Calculated properties

Calculations on Cs2KPd2 (space group R-3) with r²SCAN yield a magnetic moment of 0.0 μ_B/atom.
Calculations on rock-salt CaTe (P = 0.5 GPa) with GGA-PBEsol yield a volume of 31 Å³ per atom. Experiment gives CaTe (Fm-3m) at ambient pressure a volume of 31.93 Å³/atom (diffraction).
With r²SCAN, we obtain for CsSb(BO3)2 (space group R-3c) an electronic dielectric constant of 2.78, a frequency of the lowest Γ-point optical mode of 38 1/cm and a max. Gamma-point phonon frequency (incl. LO/TO splitting) of 1385 1/cm.
With Boltzmann equation in r²SCAN, we obtain for La2ReO5 (space group I4/m) a r2SCAN BTE coherent share of κ_lat at 300 K of 7 % and a mean κ_lat at T = 300 K obtained by solving the phonon Boltzmann equation with r2SCAN force constants of 6.11 W/(m K).
With r²SCAN, we obtain for Rb3KAu2Sb2 (space group Pm) a formation enthalpy of -0.6 eV/atom.
Calculations on RuWN (space group P4/nmm) with DFT-LDA yield a calculated E_g of 0.0 eV.
Calculations on NiHfF6 (space group R-3) with r²SCAN+U yield a crystallographic density D_x of 5.15 g/cc and an energy relative to competing phases of 13 meV per atom.
With r²SCAN, we obtain for trigonal Li2ZrF6 a calculated E_g of 7.5 eV.
With anisotropic Eliashberg theory in PBEsol, we obtain for LiTa2Se4 (space group P-3m1) a superconducting critical temperature T_c (anisotropic Migdal–Eliashberg) of 2.9 K.
With r²SCAN+D4, we obtain for Ti(SeO3)2 (space group P-3) a volume of 14 Å³ per atom. When Ti(SeO3)2 (P21/c) is measured, the volume is 13.75 Å³/atom (diffraction).
With r²SCAN, we obtain for CaCuO2 (space group P4/mmm) a volume of 12 Å³ per atom.
With r²SCAN+D4, we obtain for GeI2 (space group P63mc) a magnetic moment of 0.0 μ_B/atom.
Calculations on SiSeS (space group I4122) with r²SCAN+rVV10 yield a volume of 24 Å³ per atom.
With r²SCAN+rVV10, we obtain for Tl2ThSnTe4 (space group Imma) a formation enthalpy of -0.8 eV/atom.
Calculations on AgBiO2 (space group P21/m) with DD-r²SCANH with spin-orbit coupling yield a bandgap difference (lowest direct − fundamental, DD-r2SCANH) of 0.62 eV.
Calculations on a 9-micron film of 2H BN doped to a level of 2 x 10^15 per cm³ with VASP (PBE) (remark: an upper limit) yield a log₁₀ J_tun at breakdown of -20 A/cm².
Calculations on NbCoB (space group I4/mmm) with r²SCAN yield a volume of 11 Å³ per atom.
Calculations on Li5Cu5Zn6Ga4 (space group I-4) with r²SCAN yield a volume of 13 Å³ per atom.
With r²SCAN, we obtain for HfMn5Ni (space group I4mm) a maximum on-site magnetic moment of 3.74 μ_B, a magnetization of 0.52 T and a magnitude of the spin polarisation P at the Fermi energy of 11 %.
Calculations on Ho2TaNbC4 (space group Imma) with r²SCAN (remark: 4f moments left out) yield a magnetic moment of 0.0 μ_B/atom.
Calculations on KNp2Se6 (space group Immm) with r²SCAN+rVV10 yield a crystallographic density D_x of 6.53 g/cc, an energy relative to competing phases of -32 meV per atom, an energy of cohesion of 4.40 eV/atom and a DOS at E_F of 0.38 per eV per atom.
With r²SCAN+rVV10, we obtain for CuCl2 (space group Pnnm) a volume of 21 Å³ per atom. As measured, CuCl2 (C2/m) has a volume of 21.92 Å³/atom (diffraction).
With r²SCAN, we obtain for CaPb3Sn (space group Cmmm) a crystallographic density D_x of 8.80 g/cc, an energy relative to competing phases of 47 meV per atom, an energy of cohesion of 3.04 eV/atom and a DOS at E_F of 0.48 per eV per atom.
Calculations on Na3Fe2O6 (space group C2) with r²SCAN yield a crystallographic density D_x of 3.91 g/cc, an energy relative to competing phases of 82 meV per atom and an energy of cohesion of 4.22 eV/atom.
Calculations on RhAs (space group P63/mmc) with r²SCAN yield a formation enthalpy of -0.4 eV/atom.
Calculations on MnFeIrO6 (space group P42nm) with r²SCAN yield a crystallographic density D_x of 7.35 g/cc, an energy of cohesion of 5.01 eV/atom and a DOS at E_F of 0.15 per eV per atom.
Calculations on ZB InP (+2.4% uniaxial deformation along [111]) with GW (G₀W₀@PBE) yield a calculated E_g of 1.0 eV. When unstrained InP (sphalerite, F-43m) is measured, the band gap is 1.35 eV (at Γ).
Calculations on Zr5V2H13 (space group I-4m2) with r²SCAN yield a crystallographic density D_x of 5.53 g/cc, an energy relative to competing phases of 35 meV per atom, an energy of cohesion of 3.91 eV/atom and a DOS at E_F of 0.29 per eV per atom.
With r²SCAN+rVV10, we obtain for Ac2TlSb4 (space group P-4m2) a crystallographic density D_x of 8.13 g/cc, an energy of cohesion of 3.84 eV/atom and a DOS at E_F of 0.488 per eV per atom.
Calculations on YScN2 (space group P3m1) with GGA-PBE yield a reciprocal of the direction-averaged inverse hole effective mass of 0.451 m_0.
Calculations on rock-salt LiCl (space group Fm-3m) with r²SCAN yield a formation enthalpy of -2.1 eV/atom. As measured, it has a formation enthalpy of -408.5 kJ/mol (compiled standard enthalpy).
With r²SCAN, we obtain for hexagonal ZnS (-2% biaxial strain parallel to (0001)) a calculated direct band gap of 2.795 eV. When unstrained ZnS (2H, P63mc) is measured, the band gap is 3.91 eV (2 K, gap at Gamma).